Calculated properties

Al5As3S3 (Pmm2) | r2SCAN+rVV10, without spin-orbit coupling, over all directions | electron effective mass m* 0.38 m0
LuZnF₅ (C2/c) | DFT (r2SCAN) | electron effective mass m* 0.54 m0
ZnCoPdO₄ (Imma) | r2SCAN+U | electron effective mass m* 0.46 m0
RbTlIn₂Cl₄ (P2/m) | MN15-L (remark: doubtful) | electron effective mass m* 0.39 m0
perfluoromethane (CF₄) (Cmc2₁), pressure: 3 GPa | r2SCAN+D3(BJ) | electron effective mass m* 0.66 m0
BeAlSnP₃ (Imm2) | HSE06 with spin-orbit coupling where it matters, over all directions | electron effective mass m* 0.36 m0
Ga₇AlSe₅S₃ (P3m1), shear strain of +4.5% between the [11̄00] and [112̄0] directions | rev-vdW-DF2 (remark: doubtful) | electron effective mass m* 0.41 m0
C₄H₆FO₆Tb (C2/m) | r2SCAN+rVV10 | electron effective mass m* 1.70 m0
CsRbNaYCl6 (F-43m), -1.6% biaxial strain in the (001) plane | DFT (PBEsol) | electron effective mass m* 1.30 m0
Na₂Ti₃Cl₈ (C2/m) | r2SCAN+U | electron effective mass m* 4.30 m0
CaMgSn2P4 (I-4) | hybrid DFT (HSE06) | electron effective mass m* 0.19 m0
Rb₂SrU₂O₇ (I4/mmm) | r2SCAN+U | electron effective mass m* 4.70 m0
InNpO4 (Cmmm) | DFT (r2SCAN) | electron effective mass m* 3.40 m0
Bi2O2Se (I4/mmm), +0.75% shear strain between [001] and [100] | DFT (r2SCAN) | electron effective mass m* 0.19 m0; vs measured: unstrained Bi2O2Se (I4/mmm): electron mass 0.13 m_e (in the basal plane, Shubnikov-de Haas oscillations)
SrBePH (P3m1) | HLE17 | electron effective mass m* 0.62 m0
RbCuSe (I4/mmm) | hybrid DFT (HSE06) | electron effective mass m* 0.46 m0
Tl₂BiSbTe₄ (P2/m) | r2SCAN+rVV10 | electron effective mass m* 0.14 m0
Rb₄KNaLi₂Te₄ (I4̄2m) | hybrid DFT (HSE06) | electron effective mass m* 0.25 m0
SbTeSe (C2/m) | MVS | electron effective mass m* 0.25 m0
AcOCl (P4/nmm) | DFT (r2SCAN) | electron effective mass m* 0.53 m0
MgZnCd₂Te₄ (Pm) | WC | electron effective mass m* 0.09 m0
CsCuInCl6 (C2) | r2SCAN+rVV10 | electron effective mass m* 10.00 m0
C₆H₆S₆ (P2₁/c) | rVV10 | electron effective mass m* 1.41 m0
H₂CdF₄ (C2/m), pressure: 5 GPa | DFT (r2SCAN) | electron effective mass m* 0.49 m0
TlYMgBr₆ (P3̄1c) | r2SCAN+rVV10 | electron effective mass m* 1.40 m0
Ge₂Bi₂Te₅, 2D sheet | DFT (r2SCAN) | electron effective mass m* 0.11 m0
Sr₄Ru₂O₉ (P321) | DFT (r2SCAN) | electron effective mass m* 23.00 m0
Sr3MgIrO6 (R-3c) | hybrid DFT (HSE06) | electron effective mass m* 8.20 m0
C₁₂H₁₅NO₄ (P1̄) | r2SCAN+rVV10 | electron effective mass m* 19.00 m0
MgGeN2 (R-3m) | DFT (PBEsol) (remark: doubtful: the gap is so narrow that the bands may be inverted) | electron effective mass m* 0.17 m0
K₃Ni₂O₄ (P2₁/m) | r2SCAN+U | electron effective mass m* 18.00 m0
SnZn₃Se₄ (R3m) | optB88-vdW | electron effective mass m* 0.62 m0